{"compound": "nickel nitride (Ni3N)", "space_group": "P6_322", "method": "r²SCAN", "energy above the convex hull [meV atom⁻¹]": 31, "atomisation energy per atom [eV atom⁻¹]": 4.66, "N(EF) [per eV per atom]": 0.53, "γ_band [mJ/(mol K²)]": 4.96, "ρ [g cm⁻³]": 8.22, "observed": "Ni3N (hexagonal, P6322): density = 7.66 g/cm³"}
{"compound": "ScS2", "space_group": "P2/c", "method": "PET-MAD, harmonic, at constant volume, on a structure that the potential relaxed and DFT didn't", "MLIP harmonic CV(298 K) [J/(mol K)]": 67.2}
{"compound": "gamma-magnesium silver antimonide (MgAgSb)", "method": "PET-OMAD-S (machine-learned potential)", "average linear CTE at 300 K [ppm/K]": 19.91, "Grüneisen coefficient at a temperature of 300 K": 2.088, "heat capacity Cp at 300 K [J/(mol K)]": 74.82, "S(298.15 K) [J/(mol K)]": 121.65, "observed": "linear thermal expansion coefficient = 21 10⁻⁶/K (300 to 693 K, high-temperature powder X-ray diffraction)"}
{"compound": "N2 V1 Zr2", "space_group": "C2/m", "method": "PBEsol+DMFT", "Sommerfeld coefficient [mJ/(mol K²)]": 5.905}
{"compound": "Ag3BiCd2O6", "space_group": "C2/m", "method": "r²SCAN", "constant-volume heat capacity at 50 K [J/(mol K)]": 83, "constant-volume heat capacity at 100 K [J/(mol K)]": 142, "constant-volume heat capacity at 200 K [J/(mol K)]": 217, "constant-volume heat capacity at 298 K [J/(mol K)]": 253, "constant-volume heat capacity at 600 K [J/(mol K)]": 286, "constant-volume heat capacity at 1000 K [J/(mol K)]": 294}
{"compound": "Ti7 Zn3", "space_group": "C2/m", "method": "r²SCAN", "energy above the convex hull [meV atom⁻¹]": 38, "atomisation energy per atom [eV atom⁻¹]": 3.84, "N(EF) [per eV per atom]": 0.70, "γ_band [mJ/(mol K²)]": 16.5, "ρ [g cm⁻³]": 5.48}
{"compound": "HgAl2Te4", "space_group": "I-4", "method": "PET-OMAD-S (machine-learned potential)", "lowest optical phonon frequency at Γ (imaginary shown as negative) [cm⁻¹]": 40.37, "average linear CTE at 300 K [ppm/K]": 6.756, "Grüneisen coefficient at a temperature of 300 K": 0.469, "heat capacity Cp at 300 K [J/(mol K)]": 165.41, "S(298.15 K) [J/(mol K)]": 295.89}
{"compound": "F3 Fe1 O1", "space_group": "P-1", "method": "r2SCAN+U+rVV10", "constant-volume heat capacity at 50 K [J/(mol K)]": 28.5, "constant-volume heat capacity at 100 K [J/(mol K)]": 55.5, "constant-volume heat capacity at 200 K [J/(mol K)]": 88.0, "constant-volume heat capacity at 298 K [J/(mol K)]": 102.5, "constant-volume heat capacity at 600 K [J/(mol K)]": 116.5, "constant-volume heat capacity at 1000 K [J/(mol K)]": 121.5}
{"compound": "Co2 Ni3", "space_group": "Fdd2", "method": "r²SCAN", "energy above the convex hull [meV atom⁻¹]": 113, "atomisation energy per atom [eV atom⁻¹]": 4.59, "N(EF) [per eV per atom]": 1.03, "γ_band [mJ/(mol K²)]": 12.15, "ρ [g cm⁻³]": 9.09, "observed": "Co0.4Ni0.6 (alloy, Fm-3m): density = 9 g/cm³ (film, electrodeposited)"}
{"compound": "BiScS2", "space_group": "P2/c", "method": "r2SCAN+rVV10", "energy above the convex hull [meV atom⁻¹]": 41, "atomisation energy per atom [eV atom⁻¹]": 4.67, "N(EF) [per eV per atom]": 0.13, "γ_band [mJ/(mol K²)]": 1.20, "ρ [g cm⁻³]": 5.41, "formation energy per atom including spin-orbit coupling [eV atom⁻¹]": -1.420}
{"compound": "a-Fe85P15", "method": "r²SCAN", "remark": "a learned potential made the glass", "vibrational entropy S_vib at 300 K [k_B per atom]": 3.40, "zero-point energy [meV atom⁻¹]": 39.3}
{"compound": "Ga3 La2 Rh4 Sn1", "space_group": "P-4m2", "method": "r²SCAN", "energy above the convex hull [meV atom⁻¹]": 22, "atomisation energy per atom [eV atom⁻¹]": 5.00, "N(EF) [per eV per atom]": 0.52, "γ_band [mJ/(mol K²)]": 12.2, "ρ [g cm⁻³]": 8.64, "formation energy per atom including spin-orbit coupling [eV atom⁻¹]": -0.858}
{"compound": "Al4 Sc5 Zr1", "space_group": "P4/mmm", "method": "r²SCAN", "energy above the convex hull [meV atom⁻¹]": 49, "atomisation energy per atom [eV atom⁻¹]": 4.40, "N(EF) [per eV per atom]": 0.60, "γ_band [mJ/(mol K²)]": 14.2, "ρ [g cm⁻³]": 3.49}
{"compound": "melt-quenched amorphous Ge9As47Te44", "method": "r2SCAN+rVV10", "remark": "a learned potential made the glass", "vibrational entropy S_vib at 300 K [k_B per atom]": 5.32, "zero-point energy [meV atom⁻¹]": 23.2}
{"compound": "Au2 Ca3 Zn9", "space_group": "Immm", "method": "r²SCAN", "energy above the convex hull [meV atom⁻¹]": 46, "atomisation energy per atom [eV atom⁻¹]": 2.25, "N(EF) [per eV per atom]": 0.36, "γ_band [mJ/(mol K²)]": 11.8, "ρ [g cm⁻³]": 7.13, "formation energy per atom including spin-orbit coupling [eV atom⁻¹]": -0.377}
{"compound": "vanadium tetraphosphide (VP4)", "space_group": "C2/m", "method": "PBEsol+DMFT", "Sommerfeld coefficient [mJ/(mol K²)]": 7.620}